C4H6ON2S2 (P-1) | r2SCAN+rVV10 | volume per atom 11.2 Å³/atom; vs observed: volume 11.99 Å³/atom (296 K, diffraction)
Mg-Au-Zn compound MgAu2Zn4 (R-3m) | r2SCAN meta-GGA | volume per atom 16.6 Å³/atom
magnesium molybdenum nitride (Mg3MoN3) (Cmcm) | r2SCAN meta-GGA | volume per atom 11.9 Å³/atom
Li-Mg-Pd-Sn compound LiMgPd4Sn2 (R-3m) | r2SCAN meta-GGA | volume per atom 16.2 Å³/atom
La3Fe2Co6Ni (R-3m) | r2SCAN meta-GGA | volume per atom 15.9 Å³/atom
Mg2Zn2S3Se (Pm), +1.6% uniaxial strain along [010] | DFT (PBEsol) | volume per atom 21.8 Å³/atom
hafnium germanide (Hf2Ge) (I4/mcm) | r2SCAN meta-GGA | volume per atom 19.2 Å³/atom
hafnium zirconium silicide (HfZrSi) (Fmmm) | r2SCAN meta-GGA | volume per atom 18.9 Å³/atom
WFePt2 (P4/mmm) | r2SCAN meta-GGA | volume per atom 14.6 Å³/atom
lithium cerium manganese sulfide (Li3Ce2MnS6) (C2/m) | r2SCAN meta-GGA | volume per atom 20.4 Å³/atom
Mg-Ti-Cu-Zn compound MgTiCuZn (F-43m), +3% (110) biaxial strain | DFT (PBEsol) | volume per atom 15.5 Å³/atom
SrMgB12 (P4/mmm) | r2SCAN meta-GGA | volume per atom 10.2 Å³/atom
rubidium lithium yttrium bromide (RbLi2YBr6) (R3) | r2SCAN+rVV10 | volume per atom 29.3 Å³/atom
scandium zirconium nitride (Sc8ZrN6) (R-3) | r2SCAN meta-GGA | volume per atom 14.2 Å³/atom
La4Rh2Zn5 (P2/m) | r2SCAN meta-GGA | volume per atom 23.5 Å³/atom
Bi3GaTe6 (C2/m) | r2SCAN+rVV10 | volume per atom 35.0 Å³/atom
YTi2InC (P4/mmm) | SOGGA | volume per atom 17.3 Å³/atom
potassium cadmium indium selenide (KCd2InSe4) (I-42m) | MS1 (remark: doubtful: it relaxed to a cell whose proportions differ from the given one's by over 8%) | volume per atom 32.0 Å³/atom
vanadium rhodium carbide (V3RhC) (C2/m) | r2SCAN meta-GGA | volume per atom 12.1 Å³/atom
Ti-Mo-Al-Co compound Ti3MoAlCo (Amm2) | DFT (PBEsol) | volume per atom 14.6 Å³/atom
potassium silver hafnium telluride (KAg3HfTe4) (P-43m) | DFT (PBEsol) | volume per atom 33.8 Å³/atom
Rh10SnPb (C2/m) | DFT (PBEsol) | volume per atom 14.6 Å³/atom
H4Si (I-43m), -2.4% (111) biaxial strain | optPBE-vdW | volume per atom 13.5 Å³/atom
sodium lead manganese chloride (NaPb2MnCl8) (P2/m) | r2SCAN+U+rVV10 | volume per atom 27.1 Å³/atom